First-principles data

monoclinic GeLi4MnO6 (C2) was studied in r2SCAN+U, where its mean Bader basin volume (Li) equals 2.8 Å³, its mean Bader basin volume (Mn) equals 6.5 Å³, its mean Bader basin volume (Ge) equals 6.0 Å³ and its mean Bader basin volume (O) equals 12.7 Å³.
tetragonal CoCr2Mn (P4mm) was studied in r2SCAN meta-GGA, where its interband ε2 (0.5 eV) equals 29, its interband ε2 (0.75 eV) equals 26, its interband ε2 (1 eV) equals 31, its interband ε2 (1.25 eV) equals 27, its interband ε2 (1.5 eV) equals 34 and its interband ε2 (2 eV) equals 29.
ScPt4In3 (I4/mmm) was studied in r2SCAN meta-GGA, where its field gradient Vzz (Sc) equals 0.09 ×10²¹ V/m², its field gradient's asymmetry (Sc) equals 0.00, its quadrupole coupling size (Sc) equals 0.473 MHz and its highest NQR line (Sc) equals 0.101 MHz.
Within r2SCAN meta-GGA, rhombohedral CdO3Si (R-3) is found to have a volume of 10.4 Å³/atom. Experiment gives CdO3Si (P21/c) a volume of 12.62 Å³/atom (293 K, diffraction).
Within r2SCAN meta-GGA, the filled skutterudite CeP12Ru4(100) surface (top layer CeP4, then 4 P) is found to have a work function of 4.52 eV.
orthorhombic C5Sc4 (Pbam) was studied in r2SCAN meta-GGA, where its density equals 3.45 g/cm³.
tetragonal AgCs2NbO4 (I-4) was studied in r2SCAN meta-GGA, where its hole mass (in the ab plane) equals 4.9 m_e and its hole mass (along c) equals 4.7 m_e.
amorphous Hf65Ta35 oxide was studied in r2SCAN with HSE06's shift (remark: a learned potential made the glass), where its computed Tauc gap equals 4.797 eV and its refractive index at 633 nm equals 2.119.
Within r2SCAN+rVV10, amorphous Ge20Si15As17S48 (at.%) (remark: a learned potential made the glass) is found to have a density of 3.039 g/cm³, a Young's modulus of 22.680 GPa, a mean coordination of 2.827, a mean bond length of 2.287 Å and a formation energy of -0.318 eV/atom.
Ca on Zr's site in ZrO2 (Pca21) was studied in r2SCAN with HSE06 band edges (remark: further charges may be stable), where its transition level above valence band (0/-1) equals 0.98 eV, its transition level below conduction band (0/-1) equals 4.51 eV, its transition level above valence band (-1/-2) equals 1.02 eV and its transition level below conduction band (-1/-2) equals 4.48 eV.
monoclinic Rb2Mo2O5(C2O4)2·2H2O (P21/c) was studied in r2SCAN+U+rVV10, where its mean Bader charge (Rb) equals 0.91 e, its mean Bader charge (Mo) equals 2.83 e, its mean Bader charge (H) equals 0.65 e, its mean Bader charge (C) equals 1.74 e and its mean Bader charge (O) equals -1.14 e.
Ba3Mn2PuO9 (P-3m1) was studied in r2SCAN+U, where its nearest neighbours (Mn–O) equals 1.95 Å, its nearest neighbours (Pu–O) equals 2.16 Å and its nearest neighbours (Ba–O) equals 2.76 Å.
the interface between ZrN and InAlAs2(001) was studied in r2SCAN with HSE06 band edges (remark: this method failed a lab check: a barrier's change between two contacts on one III–V crystal; this method failed a lab check: a barrier's change between two nitrides or other such compounds on Si or Ge), where its electron barrier equals 0.41 eV and its hole barrier equals 0.95 eV.
Within HSE06 hybrid DFT, monoclinic As4LaScY2 (P2/m) is found to have a computed band gap of 0.00 eV.
Within r2SCAN meta-GGA, tetragonal AsPt5Zn (P4/mmm) is found to have a magnetic moment of 0.00 μB/atom.
Within r2SCAN meta-GGA, tetragonal Ba2CeN6Ta2 (I4/mmm) is found to have a bulk modulus of 134 GPa.
Within PBEsol+DMFT, orthorhombic CoNi3Pd (Imm2) (+2.4% uniaxial deformation along [001], cell otherwise fixed) is found to have a computed band gap of 0.00 eV.
the cubic Rh(110)/hexagonal YCu5(10-10) interface was studied in r2SCAN+rVV10, where its work of separation equals 4.22 J/m², its shortest distance across equals 2.39 Å and its contact potential equals 1.15 eV.
monoclinic BaBiCuTe3 (P21/m) was studied in r2SCAN+rVV10, where its shear modulus equals 19.7 GPa, its Young's modulus equals 49.9 GPa, its Poisson ratio equals 0.27, its density equals 6.60 g/cm³, its hydrostatic bulk modulus equals 35.2 GPa and its universal anisotropy index equals 0.81.
Within r2SCAN+rVV10, the (010) surface of CsCu2Br3 (Cmcm) (ending in half a plane of Cu over 2 Br) is found to have a surface energy of 0.36 J/m2.
the cubic Al(111)/cubic Mg2GeO4(111) interface, lattice match 2 was studied in r2SCAN+rVV10, where its shortest distance across equals 1.76 Å and its interface dipole equals -2.60 eV.
tetragonal B2FeHf2Ir5 (P4/mbm) was studied in r2SCAN meta-GGA, where its bulk modulus equals 277 GPa.
Ti_Si in 6H-CSi (P63mc) (Wyckoff position 2b at (1/3, 2/3, 0.83), growth conditions that minimize the defect formation energy) was studied in r2SCAN with HSE06 band edges, where its formation energy with Fermi level at valence band top (charge 0) equals 2.26 eV, its formation energy with Fermi level at valence band top (charge -1) equals 5.45 eV and its formation energy with Fermi level at valence band top (charge -2) equals 9.02 eV.
Within GW (G0W0@r2SCAN), orthorhombic CdPb2S3 (Immm) (ε_biax = +1.6% in the (001) plane, all other strains zero) is found to have a computed band gap of 1.35 eV.